compound	space group	system	measured	theory	remark	result
InBiSb2O8	#82	-	-	mBJ	-	direction-averaged hole mass mh (harmonic mean) 2.052 m_e
lanthanum cobalt germanide LaCo4Ge6	#121	-	-	PBEsol+DMFT at 600 K with a fixed double counting, paramagnetic	-	gap in the paramagnetic DMFT spectral function 0.0 eV; DFT+DMFT mass enhancement factor 1.23; DMFT-calculated electronic heat capacity coefficient per f.u. 14.4 mJ/(mol K²); highest DMFT-calculated instantaneous local moment along the quantization axis 1.37 μB; largest screened local moment along one axis from paramagnetic DMFT 0.09 μB
intermetallic Pd5InSn	#123	-	-	r²SCAN	-	NN Pd–Sn separation 2.66 Å; NN Pd–In separation 2.82 Å; shortest Pd–Pd bond length 2.82 Å
strontium copper lead telluride Sr2CuPbTe4	#10	-	-	HSE	-	electronic DOS in a window of about ±0.2 eV centered on the Fermi energy 0.508 states/eV per atom
scandium silicide ScSi2	#63	-	-	r²SCAN	-	abs. cross section per particle volume (small sphere in water, 400–700 nm) 14 μm²/μm³; abs. cross section per particle volume (small sphere in water, 700–1350 nm) 6.0 μm²/μm³
chromium sulfide Cr3S4	#227	-	Cr3S4 (C2/m): volume = 15.71 Å³/atom (diffraction)	r²SCAN	-	cell volume per atom 18.2 Å^3/atom
SmRh(100) deposited on GaO2H(100)	-	-	-	r²SCAN+rVV10 with HSE06 band edges	this method failed a lab check: a barrier's change between two metals on one substrate; 4f levels left out	electron barrier height 0.36 eV; hole barrier height 5.16 eV
lanthanum tin chloride La2SnCl2	#164	-	-	r²SCAN+rVV10	-	formation energy per atom -1.96 eV per atom
Ba2Ge5Si3O18	#174	-	-	HSE	-	formation energy per atom -2.36 eV per atom
VSbO4	#109	-	-	r²SCAN+U and HSE06	-	longitudinal piezoelectric e constant maximised over direction 0.17 C/m2; largest longitudinal piezoelectric charge coefficient 0.5 pC/N; highest shear-mode piezoelectric charge coefficient 1.5 pC/N; magnitude of the piezoelectric charge constant under hydrostatic pressure 0.4 pC/N; largest longitudinal piezoelectric voltage constant 4.8 mV m/N; maximum k_t² 0.1 %
intermetallic Y2NiAu	#11	-	-	r²SCAN	-	g(EF) 0.61 per eV per atom
zirconium iron palladium antimonide Zr2FePdSb2	#122	valence-band holes	-	r²SCAN+SOC	The undoped crystal's own electrons and holes change the coefficient by 10 μV/K or more up to 10¹⁸ per cm³ at 600 K and up to 10¹⁹ at 900 K, and the second set's often at heavier doping and lower temperature too. Those values, of which some even have their sign reversed, hang on the gap, and on giving electrons and holes the same relaxation time. HSE06 gives these bands a gap of 1.12 eV	maximum PF/τ at room temperature 27 ×10¹⁰ W/(m K² s); maximum PF/τ at 600 K 57 ×10¹⁰ W/(m K² s); maximum PF/τ at 900 K 71 ×10¹⁰ W/(m K² s)